Simulation summary

Q: What does LDA (VWN) give for LiBaAs (P-6m2)?
A: The electron effective mass m* is 0.12 m_e.

Task: estimate the r²SCAN+rVV10 result for ordered Mg0.5Zn0.5O (R3m) (+1.5% biaxial strain in (0001), no Poisson relaxation).
Answer: calculated smallest valence-to-conduction band gap at the same k-point 2.077 eV
In the lab, Mg0.5Zn0.5O (alloy, P63mc) shows a band gap of 4.5 eV (film).

Q: What does GW (G0W0@PBEsol) give for O3-NaScO2 (R-3m)?
A: The calculated band gap is 6.50 eV.

Q: What does PW91 give for ordered Sn0.25Ge0.25Si0.5O2 (Pmmm) (+3% (001) biaxial strain)?
A: The electron effective mass m* is 0.25 m_e.

Task: estimate the HSE06 result for calcium chloride (C2/m).
Answer: formation energy per atom -2.53 eV atom⁻¹
In experiments on CaCl2 (Pnnm), the formation enthalpy is -795.8 kJ/mol.

Task: estimate the PBE-D3 result for N2 on Na in LiF(001) at +2% strain.
Answer: distance from the adsorption site 2.74 Å and VL shift -0.13 eV

Task: estimate the r2SCAN result for AuGa2 (Fm-3m) (+1.5% (001) biaxial strain).
Answer: phonon-limited in-plane resistivity ρ_ab at 300 K 10.12 μΩ cm, 300 K lattice-scattering resistivity along c 11.13 μΩ cm, λ 0.578 and mean free path l_e of conduction electrons at 300 K 10.73 nm
Experiment gives unstrained AuGa2 (Fm-3m) a resistivity of 13 μΩ cm (295 K, quoted from Jan et al.). Experiment gives unstrained AuGa2 (fluorite, Fm-3m) an electron–phonon coupling constant of 0.442 (single crystal, by McMillan's formula, from measured Tc, assuming mu* = 0.1).

Q: What does PBEsol give for zinc-blende ZnS (F-43m) (+6.75% shear strain between [001] and [110])?
A: The bulk modulus is 79 GPa.
In the lab, unstrained ZnS (F-43m) shows a bulk modulus of 77.1 GPa.

Q: What does r2SCAN give for Ir3PtB (P-3m1)?
A: The crystal density is 20.00 g cm⁻³, the cohesive energy is 6.70 eV atom⁻¹ and the electronic DOS g(E_F) is 1.113 per eV per atom.

Task: estimate the r2SCAN result for Lu2Ni2Pb (Immm).
Answer: shear modulus of elasticity 32 GPa and E-modulus 86 GPa

Q: What does PBE give for RbNd2CuS4 (Cmcm)?
A: The volume per atom is 25.6 A^3/atom.
Experiment gives it a volume of 24.82 Å³/atom (diffraction).

Q: What does HSE06 give for columbite-type magnesium metavanadate (Pbcn)?
A: The calculated minimum direct band gap is 3.61 eV.

Task: estimate the r2SCAN result for Hf2SnB2 (P63/mmc).
Answer: magnetic moment per atom 0.00 μB per atom

Task: estimate the PBE result for Ba2CuTaO6 (Fm-3m).
Answer: crystal density 7.54 g cm⁻³, formation energy with respect to competing phases 65 meV atom⁻¹ and cohesive energy 5.73 eV atom⁻¹

Q: What does r2SCAN give for NaNdO2 (I41/amd)?
A: The volume per atom is 15.4 A^3/atom.

Q: What does r²SCAN+rVV10 give for K2CuAuCl6 (P21/c)?
A: The formation energy per atom is -1.32 eV atom⁻¹.

Q: What does PBEsol give for clausthalite (lead(II) selenide) (-1% [001] uniaxial strain)?
A: The lowest Γ-point phonon frequency excluding acoustic modes (imaginary reported as negative) is 47.73 1/cm, the orientation-averaged phonon thermal conductivity at 300 K is 2.266 W/m-K, the κ_L (⊥ c, 300 K) is 2.096 W/m-K, the lattice thermal conductivity parallel to c (300 K) is 2.605 W/m-K and the Tr(κ_L)/3 at 300 K with zero isotopic mass variance is 2.279 W/m-K.
When unstrained PbSe (Fm-3m) is measured, the thermal conductivity is 0.017 W/(cm K) (298 K, lattice part). When unstrained PbSe (cubic, Fm-3m) is measured, the thermal conductivity is 1.7 W/(m K) (single crystal, 300 K).

Q: What does r2SCAN give for Ca2ScCAs (P4/mmm)?
A: The magnetic moment per atom is 0.00 μB per atom.

Task: estimate the r²SCAN+rVV10 result for NaCa2YO4 (Pmmm).
Answer: crystal density 3.91 g cm⁻³ and cohesive energy 5.84 eV atom⁻¹

Q: What does r2SCAN give for MnNi4P (Cmcm)?
A: The crystal density is 7.94 g cm⁻³, the formation energy with respect to competing phases is 76 meV atom⁻¹, the cohesive energy is 4.53 eV atom⁻¹ and the electronic DOS g(E_F) is 0.78 per eV per atom.

Task: estimate the r²SCAN+rVV10 result for Cs2ZnOs(CN)6 (Fm-3m).
Answer: magnetic moment per atom 0.00 μB per atom

Task: estimate the HSE06 result for NaCa2Tl (Fm-3m).
Answer: calculated band gap 0.00 eV

Task: estimate the r²SCAN, harmonic result for Li5Ga2 (R-3m).
Answer: minimum optical phonon frequency at q = 0 (r2SCAN, imaginary given as negative) 99 1/cm, r2SCAN wavenumber of the highest optical mode at Γ excluding the non-analytical term 387 1/cm, lowest cell-doubling phonon frequency (r2SCAN, negative if imaginary) 60 1/cm, largest imaginary phonon frequency (r2SCAN, given as negative, 0 if none) 0 1/cm, highest frequency in the r²SCAN phonon dispersion 415 1/cm and centre of gravity of the r²SCAN vibrational density of states 244 1/cm

Task: estimate the r²SCAN+rVV10 result for NbTeCl (R3m).
Answer: exfoliation energy 18.6 meV Å⁻²